First-principles data

[DFT-r2SCAN] NiPdTe3 (Cmc21): E_f = -0.24 eV per atom
[DFT-r2SCAN] Al0.75Hf0.25B2 (P6/mmm), random alloy: E_f = -0.23 eV per atom
[DFT-r2SCAN] Al2CuCa (Cmcm, orthorhombic): E_f = -0.36 eV per atom
[DFT-r2SCAN] TiPu2Na3S6 (C2/m, monoclinic): E_f = -1.79 eV per atom
[r²SCANh] BeZn15O16 (Cm, monoclinic): E_f = -1.74 eV per atom
[PET-MAD-S 1.6 (machine-learned potential)] Hf3Zr3GeSi2 (P-62m): E_f = -0.65 eV per atom
[DFT-r2SCAN] Ni2Ir5Fe2Si (P4/mmm, tetragonal) (remark: doubtful: it includes the strain energy of another functional's geometry): E_f = 0.07 eV per atom
[rMS-RPBEl] Ga3InN2As2 (P-4m2, tetragonal) (remark: doubtful: it includes the strain energy of another functional's geometry): E_f = 0.03 eV per atom
[PET-MAD-S 1.6 (machine-learned potential)] ε-Ti2N (P42/mnm): E_f = -1.50 eV per atom [experiment: formation enthalpy = -397.4 kJ/mol (handbook value quoted as experimental)]
[r²SCAN+rVV10] Sr2BaTe3 (P-3m1, trigonal): E_f = -2.06 eV per atom
[PET-OMat-S (machine-learned potential)] Ca3BaS4 (Cmmm, orthorhombic): E_f = -2.08 eV per atom
[DFT-r2SCAN] Ga3O4 (C2/c): E_f = -1.94 eV per atom
[DFT-PBEsol] Ni2BaO3 (Cmmm, orthorhombic): E_f = -1.46 eV per atom
[r²SCAN+rVV10] IrLiNa2Br6 (R3, rhombohedral): E_f = -1.17 eV per atom
[DFT-r2SCAN] La2NiGa10 (I4/mmm): E_f = -0.54 eV per atom
[DFT-r2SCAN] Li4ZnGa2 (R-3m): E_f = -0.28 eV per atom